First-principles data

Within r2SCANh, wurtzite-derived cadmium germanium nitride is found to have a calculated direct band gap of 2.18 eV, a mass per unit volume of 6.80 g/cm3 and an energy relative to competing phases of -3 meV atom⁻¹.

Within DFT-PBE, VP2O7 in C2/c, monoclinic is found to have a volume of 13.2 Å³/atom. Measurements on it find a volume of 12.21 Å³/atom (diffraction).

half-Heusler TiNiSn in F-43m was studied in PET-OMAD-S (machine-learned potential), where its G_VRH equals 68.55 GPa, its Young's modulus (Voigt–Reuss–Hill average) equals 173.9 GPa, its stiffness matrix element C11 equals 229.0 GPa, its stiffness matrix element C12 equals 73.18 GPa, its stiffness matrix element C44 equals 62.92 GPa and its isotropic Poisson ratio (VRH) equals 0.268. As measured, it has a shear modulus of 67.5 GPa (half-Heusler, isotropic polycrystal, printed as c44, RUS), a Young's modulus of 171.6 GPa and a Poisson's ratio of 0.271 (half-Heusler, polycrystal, hot-pressed).

Within the Bethe-Salpeter equation (on r2SCAN's bands), BaSrNi2O6 in P-6m2, hexagonal is found to have a total oscillator strength of the first bright excitonic transition of 0.21 per nm³, a ΔEST of 393.2 meV, an oscillator strength of the first bright exciton along its strongest polarization direction of 0.6 per nm³, a Bethe-Salpeter binding energy Eb of the first singlet exciton of 1.297 eV, an E(first bright exciton) − E(S1) of 511 meV and a splitting between the lowest singlet and the first non-dark singlet of 511 meV.

Bi2BrCl7 in Imm2 was studied in r2SCAN+rVV10, where its heat of formation equals -0.94 eV per atom.

RbSc3Bi2Te2 in R-3m was studied in DFT-PBEsol, where its net spin moment equals 0.00 μB/atom.

KCdI in P4/nmm was studied in the Bethe-Salpeter equation (on r2SCAN's bands), where its Bethe-Salpeter binding energy Eb of the first singlet exciton equals 0.988 eV, its E(first bright exciton) − E(S1) equals 0.000 meV, its total oscillator strength of the first bright excitonic transition equals 3.84 per nm³ and its ΔEST equals 1135.6 meV.

AuIn2 in Fm-3m, cubic (+3% biaxial strain parallel to (111), zero out-of-plane strain) was studied in RPBE, where its lowest optical phonon frequency at Γ (imaginary shown as negative) equals 86.99 cm⁻¹.

Be2GeSe4 in I-4, tetragonal was studied in r2SCAN+rVV10, where its electron Fröhlich coupling constant α equals 0.40, its Eb of the large electron polaron equals 18.0 meV, its Fröhlich hole–LO-phonon coupling constant α equals 0.48, its Eb of the large hole polaron equals 21.5 meV, its mean LO-phonon energy ELO equals 44 meV and its total (electronic + ionic) dielectric constant used for polaron modeling equals 9.3.

MgAl3 in Pm-3m, cubic was studied in PET-OMAD, quasi-harmonic to first order (on a structure that the potential relaxed and DFT didn't), where its MLIP-predicted CLTE at room temperature, averaged over the three axes equals 32.1 ppm/°C, its Grüneisen parameter γ at room temperature (MLIP) equals 2.54, its lattice thermal expansion coefficient (1/a)(da/dT) at room temperature with an ML potential equals 32.1 ppm/°C, its MLIP-predicted axial thermal expansion coefficient αb at room temperature equals 32.1 ppm/°C and its MLIP-predicted c-axis CTE at room temperature equals 32.1 ppm/°C.

layered LiCoO2 in R-3m (at 6 GPa) was studied in PBE+U, where its calculated band gap equals 2.53 eV.

SrNiCd2 in Cmcm, orthorhombic was studied in DFT-r2SCAN, where its calculated band gap equals 0.00 eV.

zinc-blende indium phosphide (ε_[001] = -2.25%, uniaxial) was studied in Vashishta (force field), where its energy relative to the unstrained structure equals 2.385 meV atom⁻¹ and its axial stress under uniaxial loading (tensile positive) equals -1.307 GPa.

Within DFT-r2SCAN, K2ScPb6 in P-3m1, trigonal is found to have a mass per unit volume of 7.67 g/cm3, an energy relative to competing phases of 121 meV atom⁻¹, a crystal binding energy relative to isolated atoms of 2.71 eV per atom and a density of states at the Fermi level of 0.62 per eV per atom.

Sr5Ca3Si4 in Pm, monoclinic was studied in DFT-r2SCAN, where its maximum eigenvalue of the hole effective-mass tensor equals 7.01 mₑ, its splitting between the top two valence bands at the VBM equals 0.02 eV, its smallest splitting between the lowest and next conduction bands near the conduction band minimum equals 0.69 eV, its minimum VB1–VB2 splitting over states near the VBM equals 0.02 eV and its larger of the average electron and hole effective masses equals 0.93 mₑ.

LiBeAs in P4/nmm, tetragonal (using the LiBeP cell parameters) was studied in GW (G0W0@PBE), where its calculated band gap equals 1.60 eV.

FeTa3S6 in P6_322, hexagonal was studied in DFT-PBE, where its net spin moment equals 0.00 μB/atom.

SnGeO4 in Cmmm was studied in DFT-PBEsol, where its cell length a equals 6.449 Å, its lattice parameter b equals 6.561 Å, its c equals 3.061 Å, its mass per unit volume equals 6.548 g/cm3 and its nearest-neighbor distance averaged over all atoms equals 1.928 Å.

Zn2As2O7 in C2/m was studied in DFT-HSE06, where its calculated band gap equals 4.22 eV.

Within PET-OMAD-S (machine-learned potential), anatase titanium dioxide (under an applied pressure of 5 GPa) is found to have a B0 of 197 GPa. As measured, TiO2 (anatase, I41/amd) at ambient pressure has a bulk modulus of 183 GPa.

CaMgPd2 in Fm-3m, cubic was studied in r2SCAN, from the optical spectrum, where its Drude plasma frequency equals 6.53 eV.

Within r2SCAN+rVV10, lithium orthoniobate in Pmn2_1, orthorhombic is found to have a net spin moment of 0.00 μB/atom.

Within PET-OMAD-S (machine-learned potential), 2H-tantalum disulfide (remark: doubtful: it includes the strain energy of another functional's geometry) is found to have a heat of formation of -1.13 eV per atom. In experiments on TaS2 (P63/mmc), the formation enthalpy is -354 kJ/mol (powder, Kubaschewski's thermochemical tables).

Within SevenNet-0 (machine-learned potential), GeTiSe4 in Cmmm, orthorhombic is found to have a lowest optical phonon frequency at Γ (imaginary shown as negative) of -71.54 cm⁻¹.